First-principles data

r²SCAN+rVV10 predicts that (NH4)2PdBr6 [Fm-3m, No. 225] has an energy above hull (E_hull) of 8 meV atom⁻¹, a cohesive energy (E_coh) of 2.98 eV atom⁻¹ and a ρ_calc of 3.86 g cm⁻³.

r²SCAN predicts that In3O3(PO4) [R3m, No. 160] has a r2SCAN band gap before spin-orbit correction of 2.72 eV.

r²SCAN shifted to the HSE06 gap gives Sr3P3O10Cl [Pnma] a static index of refraction (electronic only) of 1.64, a clamped-ion dielectric permittivity ε(∞) of 2.69, a refractive index at a wavelength of 589 nm of 1.65, a birefringence in the long-wavelength limit of 0.022, a birefringence value (Δn) at λ = 589 nm of 0.023 and a reciprocal dispersive power of 72.

SevenNet-l3i5 (machine-learned potential) gives Ni2SnBi [P3m1] a formation energy from the elements of -0.12 eV atom⁻¹.

HSE12 gives HfMoNiSi2 [I-4m2, No. 119] (keeping the HfCoNiSi2 lattice) a softest optical mode frequency at q = 0 (negative if unstable) of 128.4 1/cm.

r²SCAN predicts that SrAu2Sn2 [I4/mmm, No. 139] has a ratio of absorption cross-section to particle volume for a small sphere suspended in water at wavelengths of 400 to 700 nm of 23 μm²/μm³ and a ratio of absorption cross-section to particle volume for a small sphere suspended in water at wavelengths of 700 to 1350 nm of 4.2 μm²/μm³.

LDA gives In2BiTe [R-3m, No. 166] a DOS within ~0.2 eV of E_F of 0.379 states/eV per atom, a mean magnitude of the group velocity on the Fermi surface of 9.803 10⁵ m/s, a shear modulus (VRH average) of 22.18 GPa, a modulus of elasticity (Hill average) of 58.46 GPa, a second-order elastic constant C11 of 81.19 GPa and a second-order elastic constant C12 of 35.30 GPa.

r²SCAN predicts that PrNi5 [P6/mmm, No. 191] has an elastic constant C11 of 230 GPa, an elastic constant C12 of 117 GPa, an elastic constant C13 of 98.2 GPa, an elastic constant C33 of 292 GPa and an elastic constant C44 of 71.4 GPa.

vdW-DF3-opt2 predicts that NbS4 [P-1, No. 2] (spin polarization neglected) has a ρ_calc of 3.51 g cm⁻³. When NbS4 (amorphous) is measured, the density is 3.38 g/cm³ (mechanochemically prepared powder, gas pycnometry).

r²SCAN gives IrZn2 [Pnma] a lightness in the CIE L*a*b* color space of 77, a CIELAB a* (+ red, − green) of 0.00, a CIELAB b* of 0.00 and a chroma C* of 1.

r²SCAN+U gives the (111) surface of Y2TiVO6 [P21/c] (ending in 3 O over O) a direction-averaged surface stress (tensile positive) of 1.0 N/m.

r²SCAN gives TiNi4Rh [F-43m, No. 216] a ħω_p (intraband, unscreened) of 3.09 eV, a lowest plasmon energy ħω_pl of 9.10 eV, a Q_LSP (−ε′/ε″) at 633 nm of 0.11, a solar-weighted absorptance of an optically thick sample of 33 %, a daylight transmittance of a 10 nm film of 13 % and a mean imaginary part of the interband dielectric function from 800 to 2500 nm of 70.

r²SCAN gives CrP [Pnma] an elastic constant C44 of 68.2 GPa, an elastic constant C55 of 148 GPa and an elastic constant C66 of 125 GPa.

r²SCAN+rVV10 predicts that K2Ho2PaSe6 [C2/m, No. 12] (remark: 4f levels left out) has an energy above hull (E_hull) of 13 meV atom⁻¹, a ρ_calc of 5.42 g cm⁻³, a total magnetic moment μ_tot excluding 4f electrons of 1 μB per formula unit and a ΔH_f (incl. SOC) of -1.914 eV atom⁻¹.

r²SCAN+rVV10 with HSE06 band edges gives an orthorhombic YScO3(100)/cubic PbSe(110) heterostructure a VBM of YScO3 relative to PbSe of -2.73 eV.

r²SCAN gives Na2Mg2O3 [P21/c, No. 14] a magnetic moment per atom of 0.00 μ_B/atom.

r²SCAN gives CsZnBiF6 [P312, No. 149] ((10-10) in-plane biaxial strain of -1%) a mean atomic volume of 20.8 Å³ per atom.

r²SCAN+rVV10 gives Ba2InSbTe5 [Pnma, No. 62] a computed smallest valence-to-conduction band separation at the same k-point of 1.05 eV and a computed E_gap with SO coupling of 0.90 eV.

r²SCAN gives Ac2InSbO7 [Imma, No. 74] an electron density-of-states effective mass of 0.32 m0, an effective density of states in the conduction band at 300 K of 4.6e+18 cm⁻³, a ΔE to next CB of 2.44 eV, an effective mass of a hole (m*_h) of 1.3 m0, a m*_DOS,h of 1.4 m0 and a valence-band effective DOS at 300 K of 4.2e+19 cm⁻³.

r²SCAN gives Li2HfTeO6 [R3, No. 146] a bulk-to-shear modulus ratio of 1.35, a longitudinal sound velocity of 6.52 km/s, a transverse acoustic velocity of 3.98 km/s, a mean sound velocity v_m of 4.40 km/s, a Debye temperature of 596 K and a theoretical minimum κ_L of 1.7 W/mK.

r²SCAN+rVV10 shifted to the HSE06 gap predicts that bismoclite (BiOCl) has an ordinary refractive index at 589 nm of 2.48 and a refractive index for 589 nm light polarised parallel to the c-axis of 2.29. Experiment gives it a refractive index of 2.15 (at 589.3 nm, in the basal plane) and a refractive index of 2.15 (tetragonal, E0_1 type, at 589 nm).

r²SCAN predicts that the (11-23) surface of Nb2CuAl3 [R-3m] has a workfunction of 4.31 eV.

r²SCAN with HSE06 band edges gives the CdZnTe2(001)/CaSi interface (remark: this method failed a lab check: a barrier's change between two contacts on one III–V crystal; this method failed a lab check: a barrier's change between two nitrides or other such compounds on Si or Ge) a Schottky barrier Φ_n of 0.03 eV and a Schottky barrier Φ_p of 1.45 eV.

r²SCAN gives TaNiRuRh [Pmmm, No. 47] an interband ε_2 at 0.5 eV of 44, an interband ε_2 at 0.75 eV of 38, an interband ε_2 at 1 eV of 40, an interband ε_2 at 1.25 eV of 34, an interband ε_2 at 1.5 eV of 35 and an interband ε_2 at 2 eV of 39.

optB88-vdW gives GeSi5 [C2/m, No. 12] a mean atomic volume of 20.9 Å³ per atom.

r²SCAN predicts that Ac2CuUS6 [C2/m] has an effective mass of electrons of 5.10 m0.

r²SCAN predicts that Ca6Ga5Al [Cmmm, No. 65] has a reflectance (λ = 450 nm) of 55 %, a reflectance (λ = 550 nm) of 64 %, a reflectance (λ = 633 nm) of 69 % and a reflectance (λ = 650 nm) of 68 %.

r²SCAN predicts that TiPd4Zn3 [I4/mmm, No. 139] has a G of 60.9 GPa, an elastic modulus (E) of 163 GPa, a lateral contraction ratio ν of 0.33, a ρ_calc of 9.74 g cm⁻³, a modulus of hydrostatic compression of 164 GPa and a universal anisotropic index of 1.1.

r²SCAN predicts that MoAuAl [I4mm] has a mean atomic volume of 15.7 Å³ per atom.

GGA-PBEsol predicts that NbIr5Al4 [P4/mmm, No. 123] has a softest optical mode frequency at q = 0 (negative if unstable) of 63.19 1/cm, a ρ_ab (phonon-limited, 300 K) of 4.806 μΩ cm, a phonon-limited resistivity along the c axis at 300 K of 5.112 μΩ cm, a λ_ep of 0.227 and an electron mean free path at 300 K of 46.19 nm.

r²SCAN gives PaAsSe [I4/mmm, No. 139] a computed E_gap with SO coupling of 0.00 eV.

r²SCAN predicts that Hg3(AsO4)Br [P213, No. 198] has an energy above hull (E_hull) of 0.0 meV atom⁻¹, a cohesive energy (E_coh) of 2.70 eV atom⁻¹, a ρ_calc of 8.79 g cm⁻³ and a ΔH_f (incl. SOC) of -0.814 eV atom⁻¹.